Calculated properties

| Formula | Symmetry | System | Functional | Remark | Result | experimental value |
|---|---|---|---|---|---|---|
| rhombohedral Ga2STe2 | #166 | - | GAM | doubtful: it includes the strain energy of another functional's geometry | ΔHf -0.02 eV atom⁻¹ | - |
| orthorhombic BaAl4O7(100) slab | #31 | terminated by a half layer of BaO over Al | r²SCAN | - | occupied surface-state energy referenced to the valence band top 1.28 eV; lowest empty surface level below the bottom of the conduction band 0.53 eV; azimuthally averaged tensile surface stress -1.0 N/m | - |
| monoclinic IrPdB | #11 | - | r²SCAN | - | ħω_p (intraband, unscreened) 5.10 eV; lowest unscreened intraband plasma energy over electric-field directions 4.46 eV; lowest plasmon excitation energy 21.10 eV; −Re(ε)/Im(ε) at a wavelength of 633 nm 0.14; solar absorptance αs (opaque) 42 %; daylight transmittance of a 10 nm film 28 % | - |
| rhombohedral Sc2Pt3Al | #166 | - | r²SCAN | - | principal EFG component Vzz at the Sc site 0.01 ×10²¹ V/m²; principal EFG component Vzz at the Al site -1.71 ×10²¹ V/m²; EFG asymmetry (Al) 0.00; Al quadrupolar coupling magnitude 6.08 MHz; highest nuclear quadrupole resonance frequency of aluminum 1.82 MHz | - |
| Ba3TmRu2O9 | P63/mmc | - | r²SCAN | - | Ba RMS displacement per axis at 0 K 0.038 Å; Tm RMS displacement per axis at 0 K 0.028 Å; Ru RMS displacement per axis at 0 K 0.030 Å; O RMS displacement per axis at 0 K 0.060 Å | - |
| tetragonal Y4ZrN5 | #87 | - | r²SCAN | - | clean-limit London penetration depth (r2SCAN, with any spin-orbit correction) 57 nm; coherence length ξ of the defect-free superconductor from r2SCAN, with any correction for spin-orbit interaction 3915 nm; r2SCAN λ⟨ω²⟩ with spin-orbit correction where applied 612 meV²; Allen–Dynes logarithmic average frequency 33.4 meV | - |
| cubic V3Ru | #225 | - | r²SCAN | metallic, and in good metals electrons carry most of the heat | carrier thermal conductivity at 300 K according to the Wiedemann–Franz law 90 W/(m·K); ratio of bulk to shear moduli (K/G) 2.63; longitudinal elastic wave velocity (vl) 6.73 km s⁻¹; shear-wave speed cs 3.38 km s⁻¹; mean sound velocity vm 3.79 km s⁻¹; TD 479 K; minimal lattice thermal conductivity (k_min) 1.3 W/(m·K) | - |
| triclinic C12H11CuIN3O | #2 | - | r2SCAN+rVV10 | - | bulk modulus B 12 GPa | - |
| rhombohedral In2GaVO6 | #146 | 300 K | r2SCAN+U | - | frequency ω at which the normalized cumulative κL reaches 50% 67 cm^-1; frequency ω at which the normalized cumulative κL reaches 90% 150 cm^-1 | - |
| P-62m Pd2Si(11-21) on R-3c Ga2O3(01-12) | - | - | r2SCAN+rVV10 | this method failed a lab check: work of separation | work of interfacial separation 1.71 J m⁻² | - |
| cubic Ge3Sb4O12 | #220 | - | r²SCAN | - | bulk modulus B 37 GPa | - |
| hexagonal Ca6RhAu2 | #189 | - | r²SCAN | - | principal EFG component Vzz at the Rh site 5.89 ×10²¹ V/m²; EFG asymmetry (Rh) 0.00 | - |
| BaZnO2(10-12) (P3_121) on top of PdSe2(001) (Pbca), fit 2 | - | - | r2SCAN+rVV10 | - | work of interfacial separation 0.621 J m⁻²; smallest cross-interface atomic separation 1.90 Å; interface dipole potential step ΔV -2.18 eV | - |
| Sr2Cu3As4 | P-4m2 | - | r²SCAN | - | average imaginary part of the interband relative permittivity (800–2500 nm) 10 | - |
| L12 Pd3Sn | - | - | r²SCAN | - | volume per atom 16.0 Å³ per atom | volume = 15.61 Å³/atom (diffraction) |
| monoclinic TlUOBr4 | #12 | - | r2SCAN+rVV10 | - | modulus of the U atomic spin moment with SO coupling 0.86 μB | - |
| tetragonal LaCuAuGe2 | #119 | - | WC | - | calculated energy gap 0.00 eV | - |
| hexagonal Y2Ni3Ga | #194 | - | r²SCAN | - | mean Bader charge on yttrium atoms 1.49 e; mean Bader charge on nickel atoms -0.82 e; mean Bader charge on gallium atoms -0.52 e | - |
| rhombohedral NiVF6 | #148 | - | r2SCAN+U | - | magnetic moment 0.00 μ_B/atom | - |
| triclinic C11H9CuIN3O | #2 | p-type carriers | HSE06 + SOC | The holes are so heavy that they may hop rather than move in bands, which the calculation assumes | Seebeck coefficient at 300 K and a carrier concentration of 1e+18 cm⁻³ 722 μV K⁻¹; Seebeck coefficient at 300 K and a carrier concentration of 1e+19 cm⁻³ 524 μV K⁻¹; Seebeck coefficient at 300 K and a carrier concentration of 1e+20 cm⁻³ 324 μV K⁻¹; Seebeck coefficient at 300 K and a carrier concentration of 1e+21 cm⁻³ 112 μV K⁻¹ | - |
| orthorhombic Pd2Si | #62 | - | r²SCAN | - | plasma energy ħω_p 4.3 eV; rms electron speed at EF 0.73 ×10⁶ m/s; D(EF) including both spins 0.18 per eV per atom; electron–phonon mass-enhancement parameter λ 0.32; transport e-ph coupling strength (λtr) 0.31; phonon energy at which the cumulative transport electron-phonon coupling reaches half its total 10 meV | Pd2Si (P-62m): plasma energy = 2.8 eV (Drude fit to optical constants) |
| monoclinic TaNb6Ru7 | #12 | - | PET-OMat-S (machine-learned potential) | without LO-TO splitting | top zone-centre optical mode 241 cm^-1 | - |
| MgTe2O5 | Pbcn | holes | r2SCAN + SOC | - | Seebeck coefficient at 900 K and a carrier concentration of 1e+18 cm⁻³ 612 μV K⁻¹; Seebeck coefficient at 900 K and a carrier concentration of 1e+19 cm⁻³ 414 μV K⁻¹; Seebeck coefficient at 900 K and a carrier concentration of 1e+20 cm⁻³ 223 μV K⁻¹; Seebeck coefficient at 900 K and a carrier concentration of 1e+21 cm⁻³ 74 μV K⁻¹ | - |
| cubic Ca3ZnO | #221 | -1% (110) biaxial strain | AM05 | - | volume per atom 21.4 Å³ per atom | - |